[r2SCAN] BaCuSi3 (I4mm, tetragonal): volume = 19.4 Å³ per atom
[r2SCAN+U] BiCu2RuO6 (C2/c, monoclinic): volume = 12.8 Å³ per atom
[r2SCAN] LaAcMgO4 (Cmcm, orthorhombic): volume = 14.1 Å³ per atom
[PBE] pyrite-type SiAs2 (Pa-3): volume = 18.9 Å³ per atom [measured: volume = 18.21 Å³/atom (diffraction)]
[PET-OMAD-S (machine-learned potential)] CuNbAl2 (P4/mmm): volume = 14.6 Å³ per atom
[PBEsol+D3(BJ)] bridgmanite (MgSiO3) (Pnma): volume = 8.0 Å³ per atom [measured: volume = 8.14 Å³/atom (298 K, diffraction)]
[vdW-DF2] Nb2ZrSe4Te2 (P-3m1, trigonal): volume = 28.4 Å³ per atom
[r2SCAN+rVV10] TlBiGeS4 (P21/c): volume = 25.5 Å³ per atom
[rVV10] C6H2F4O2 (P21/c, monoclinic): volume = 10.4 Å³ per atom
[GFN1-xTB (tight binding)] Ag7Cu (Fm-3m): volume = 18.4 Å³ per atom
[PBEsol] VNi (P21/m, monoclinic), +0.8% strain applied along the [010] axis: volume = 11.5 Å³ per atom
[r2SCAN] Li2Ta3N5 (C2/m, monoclinic): volume = 9.9 Å³ per atom
[r2SCAN] Ti6Sb2O (C2/m, monoclinic): volume = 16.4 Å³ per atom
[WC] Li2MgGeSe4 (I-4, tetragonal): volume = 24.3 Å³ per atom
[PBEsol] Pt3Ag (I4/mmm, tetragonal): volume = 15.3 Å³ per atom [measured: Pt3Ag (Pm-3m): volume = 14.83 Å³/atom (diffraction)]
[r2SCAN] Ag2Zn2TeO6 (C2/m): volume = 13.9 Å³ per atom
[PET-OMat-S (machine-learned potential)] HfCoAl5 (P4/mmm): volume = 16.1 Å³ per atom
[r2SCAN+rVV10] LaTh3N4 (Cmmm): volume = 17.4 Å³ per atom
[r2SCAN] ZrTa4Mo5 (P4/mmm, tetragonal): volume = 17.0 Å³ per atom
[r2SCAN+rVV10] KLiThBr6 (P-31c): volume = 34.5 Å³ per atom
[MACE-MPA-0 (machine-learned potential)] CuGaCl4 (I-4), -1% biaxial strain in the (001) plane (remark: doubtful: it relaxed to a cell whose proportions differ from the given one's by over 8%): volume = 28.9 Å³ per atom [measured: unstrained CuGaCl4 (P-42c): volume = 24.90 Å³/atom (288 K, diffraction)]
[r2SCAN+rVV10] C10H5F3N4S (P-1): volume = 10.7 Å³ per atom [measured: volume = 11.54 Å³/atom (293 K, diffraction)]
[r2SCAN] Ca3Pd2Ge3 (Cmcm, orthorhombic): volume = 21.1 Å³ per atom
[PET-OMat-S (machine-learned potential)] Ga2Al2P3Sb (R3m, rhombohedral): volume = 23.0 Å³ per atom